{"compound": "orthorhombic HgCd2O3", "space_group": "Imm2, No. 44", "method": "r²SCAN + SOC", "remark": "The undoped crystal's own electrons and holes change the coefficient by 10 μV/K or more up to 10²⁰ per cm³ at 300 K, up to 10²⁰ at 600 K and up to 10²¹ at 900 K, and the second set's often at heavier doping and lower temperature too. Those values, of which some even have their sign reversed, hang on the gap, and on giving electrons and holes the same relaxation time. r2SCAN usually makes a gap too narrow. HSE06 gives these bands a gap of 0.29 eV", "Seebeck tensor component Scc at 300 K without doping [uV/K]": -88, "Seebeck tensor component Scc at 600 K without doping [uV/K]": -64, "Seebeck tensor component Scc at 900 K without doping [uV/K]": -55}
{"compound": "tetragonal Ba2Bi2O5", "space_group": "P4/mmm, No. 123", "method": "r2SCAN", "remark": "has imaginary modes; without LO-TO splitting", "ω_max(Γ) [cm-1]": 597}
{"compound": "Cs3Bi2Br9", "space_group": "P-3m1", "system": "Te substituting for Br (next to 2 Bi), 1 in 18", "method": "r2SCAN", "computed largest Eg near the Fermi energy [eV]": 1.561, "computed E_gap (HOMO-LUMO) [eV]": 0.134, "observed": "undoped Cs3Bi2Br9 (layered vacancy-ordered perovskite, P-3m1): optical gap 2.46 eV (powder, UV-vis reflectance)"}
{"compound": "CsOH", "space_group": "Pnma", "system": "Cs vacancy, in the growth that favours it most", "method": "r²SCAN with HSE06 band edges", "remark": "further charges may be stable", "formation energy in the 0 charge state with the Fermi level at the valence band maximum [eV]": 1.51, "formation energy in the -1 charge state with the Fermi level at the valence band maximum [eV]": 3.05}
{"compound": "CuPt2S4", "space_group": "P2/m", "method": "r2SCAN", "electronic part of the relative permittivity (εel)": 17.0, "ε_ion": 0.91, "optical index n": 4.12, "birefringence δ": 1.153, "below-gap reflectance": 0.372, "electronic dipole polarizability [Å³ per formula unit]": 25.2}
{"compound": "β-Al0.75In0.5Ga0.75O3/β-(AlxGa1−x)2O3 (x = 0.125) heterostructure on a (001) β-Al0.25Ga1.75O3 substrate", "method": "a dielectric-dependent hybrid + SOC", "remark": "this method failed a lab check: barrier for holes", "VBO (first layer relative to the second layer) [eV]": 0.141}
{"compound": "tetragonal Sc2HfZn3", "space_group": "P4/mmm, No. 123", "method": "r2SCAN", "g(EF) [per eV per atom]": 0.65}
{"compound": "tetragonal Hf2FePtSb2", "space_group": "I-42d, No. 122", "system": "at 300 K", "method": "r2SCAN", "lattice thermal conductivity along the a axis [W/(m K)]": 10, "b-direction phonon thermal conductivity kph [W/(m K)]": 10, "lattice part of the thermal conductivity along c [W/(m K)]": 9.0}